Calculated properties

crystal & system & method & volume [Å³ per atom] & experimental value \\
\hline
hcp Hf & at 4.5 GPa & GGA-PBEsol & 20.8 & Hf (P63/mmc) at ambient pressure: volume = 22.38 Å³/atom (diffraction) \\